Calculated properties

According to r²SCAN, MnK3Cl5 (I4/mcm) has a bulk modulus of 16 GPa.
According to r²SCAN, MoW2 (Cmcm) has a bulk modulus of 304 GPa.
At the r²SCAN level, ZnPtIrTi (I-4m2) shows a bulk modulus of 230 GPa.
According to r2SCAN+U, barium molybdate (P2_1/c) has a bulk modulus of 50 GPa. When BaMoO4 (scheelite, I41/a) is measured, the bulk modulus is 56 GPa (high-pressure synchrotron powder X-ray diffraction).
According to r²SCAN, titanium (P6/mmm) has a bulk modulus of 119 GPa. Experimentally, it has a bulk modulus of 111 GPa (polycrystal, resonant ultrasound).
According to r²SCAN, Ti2NiN3 (C2/m) has a bulk modulus of 225 GPa.
According to r²SCAN, GaInZnZr (Pmmm) has a bulk modulus of 102 GPa.
At the PET-OMat-S (machine-learned potential) level, InAg2Sc3 (P4/mmm) shows a bulk modulus of 74 GPa.
At the r²SCAN level, Zn2Ag2La3Si4 (Immm) shows a bulk modulus of 85 GPa.
According to r2SCAN+U, BaCrB2O6 (P-1) has a bulk modulus of 104 GPa.
At the PBEsol level, copper dialuminide (Immm) shows a bulk modulus of 106 GPa. In experiments on CuAl2 (I4/mcm), the bulk modulus is 117 GPa (powder, equation of state fit).
According to r²SCAN, MgWRh2 (P4/mmm) has a bulk modulus of 180 GPa.
According to MACE-MPA-0+D3(BJ) (machine-learned potential), Ca5SrO6 (C2/m) has a bulk modulus of 110 GPa.
At the r²SCAN level, In6Ba8O17 (C2/m) shows a bulk modulus of 87 GPa.
According to r2SCAN+rVV10, copper iodide (C2/m) has a bulk modulus of 18 GPa. Experimentally, CuI (F-43m) has a bulk modulus of 35.5 GPa.
At the r²SCAN level, Zr5O2 (C2/c) shows a bulk modulus of 151 GPa.
At the r²SCAN level, Sn2Ni6B (Fm-3m) shows a bulk modulus of 184 GPa.
According to r²SCAN, Sn2AgPdLa (P4/nmm) has a bulk modulus of 88 GPa.
At the r2SCAN+rVV10 level, GaHgCl3 (P2_1) shows a bulk modulus of 16 GPa.
According to r2SCAN+rVV10, NbS2BrCl (P-1) has a bulk modulus of 29 GPa.
At the r²SCAN level, Zn8Mg3Ca3 (Immm) shows a bulk modulus of 51 GPa.
At the r2SCAN+rVV10 level, As9S7 (P1) shows a bulk modulus of 12 GPa.
At the r²SCAN level, Cu2SrBaO4 (Amm2) shows a bulk modulus of 93 GPa.
At the r²SCAN level, Co5Ga6 (Immm) shows a bulk modulus of 153 GPa.
At the r²SCAN level, Cs2CdSe2O6 (R-3m) shows a bulk modulus of 43 GPa.
According to PBEsol, HfTi2N (Cmmm) has a bulk modulus of 157 GPa.
According to SevenNet-0 (machine-learned potential), GaRh2BaAs (I4mm) has a bulk modulus of 53 GPa.
At the PBEsol level, CoOsZrHf (F-43m) shows a bulk modulus of 193 GPa.
At the r2SCAN+U level, VHf2Sr3O9 (C2/m) shows a bulk modulus of 172 GPa.
At the PET-OMat-S+D3(BJ) (machine-learned potential) level, ZrBr2I2 (C2/c) shows a bulk modulus of 11 GPa.
According to r²SCAN, Bi6PbO12 (P-1) has a bulk modulus of 91 GPa.
According to r²SCAN, Ti4C2PS (P-6m2) has a bulk modulus of 192 GPa.